Calculated properties

TiP-type zirconium monoarsenide (space group P63/mmc)
functional: r2SCAN+rVV10
volume: 20.3 Å³ per atom
observed: volume 20.16 Å³/atom (diffraction)

CsLa3O5 (space group R3m)
functional: r2SCAN
volume: 20.4 Å³ per atom

Pt2GeSiTe2 (space group P-1)
functional: r2SCAN+rVV10
volume: 20.9 Å³ per atom

NaHTe (space group R3m)
functional: rev-vdW-DF2
volume: 24.1 Å³ per atom

niccolite (nickel arsenide)
functional: r2SCAN+rVV10
volume: 14.0 Å³ per atom
observed: volume 14.07 Å³/atom (diffraction)

fluorite-type PtSn2 (space group Fm-3m)
functional: r2SCAN
volume: 22.6 Å³ per atom
observed: volume 22.19 Å³/atom (diffraction)

B20 PtAl (space group P213), at 2.5 GPa
functional: LDA
volume: 14.0 Å³ per atom

TcOsAl2 (space group Fm-3m)
functional: r2SCAN
volume: 13.7 Å³ per atom

SiAsH (space group P3m1)
functional: r2SCAN+rVV10
volume: 19.3 Å³ per atom

CaCN2 (calcium cyanamide) (space group R-3m)
functional: AM05
volume: 14.5 Å³ per atom
observed: volume 14.54 Å³/atom (diffraction)

Ta2VB6 (space group R-3m)
functional: PET-OMAD-S (machine-learned potential)
volume: 8.6 Å³ per atom

AuAsTe (space group Pca21)
functional: r2SCAN
volume: 27.2 Å³ per atom

RuRh (space group P4/mmm)
functional: MACE-MPA-0 (machine-learned potential)
volume: 14.1 Å³ per atom

NaTl-type lithium aluminide
functional: PET-OMAD-S (machine-learned potential)
volume: 15.8 Å³ per atom

Ca2Eu2Sb2O (space group I4/mmm)
functional: r2SCAN+rVV10
volume: 26.4 Å³ per atom

Rb3SiF7 (space group Pm-3m)
functional: r2SCAN
volume: 17.6 Å³ per atom
observed: Rb3SiF7 (P4/mbm): volume 16.77 Å³/atom (diffraction)

LuBi2O4Cl (space group P4/mmm), -1% (001) biaxial strain
functional: PBEsol+D3
volume: 15.5 Å³ per atom
observed: unstrained LuBi2O4Cl (P4/mmm): volume 16.18 Å³/atom (diffraction)

AlTi (space group P63/mmc)
functional: EAM (force field)
volume: 17.5 Å³ per atom

As2I4·H2O (space group P1)
functional: r2SCAN+D4
volume: 30.9 Å³ per atom

BaSb2O6 (barium antimonate) (space group P-31m)
functional: PBEsol
volume: 15.7 Å³ per atom
observed: volume 15.59 Å³/atom (294 K, diffraction)

ZrNb4 (space group I4/mmm)
functional: r2SCAN
volume: 19.0 Å³ per atom

CsScSnSe4 (space group Pmma)
functional: r2SCAN+rVV10
volume: 32.4 Å³ per atom

CsAu (space group Pm-3m), at 1.5 GPa
functional: PBEsol
volume: 33.0 Å³ per atom
observed: CsAu (Pm-3m) at ambient pressure: volume 38.60 Å³/atom (293 K, diffraction)

Bi2SnO5 (space group C2/c)
functional: r2SCAN
volume: 15.0 Å³ per atom

rocksalt magnesia, P = 6 GPa
functional: PBEsol
volume: 9.0 Å³ per atom
observed: MgO (Fm-3m) at ambient pressure: volume 9.34 Å³/atom (diffraction)

Hf2Au (space group I4/mmm)
functional: PBE
volume: 20.7 Å³ per atom
observed: volume 20.19 Å³/atom (diffraction)

Cd2TeS (space group Cm)
functional: PET-OMAD-S (machine-learned potential)
volume: 29.2 Å³ per atom

CaPt6C3 (space group P-6m2)
functional: r2SCAN
volume: 15.5 Å³ per atom

AgLaO2 (space group R-3m)
functional: PBEsol
volume: 18.9 Å³ per atom

Cd3U2Cl12 (space group P-3)
functional: r2SCAN+rVV10
volume: 23.1 Å³ per atom

MoNiP2 (space group P-3m1), -1.6% (0001) biaxial strain
functional: PBEsol
volume: 12.9 Å³ per atom

MgGeN2 (magnesium germanium nitride) (space group P3m1), +1.6% (0001) biaxial strain
functional: WC
volume: 12.3 Å³ per atom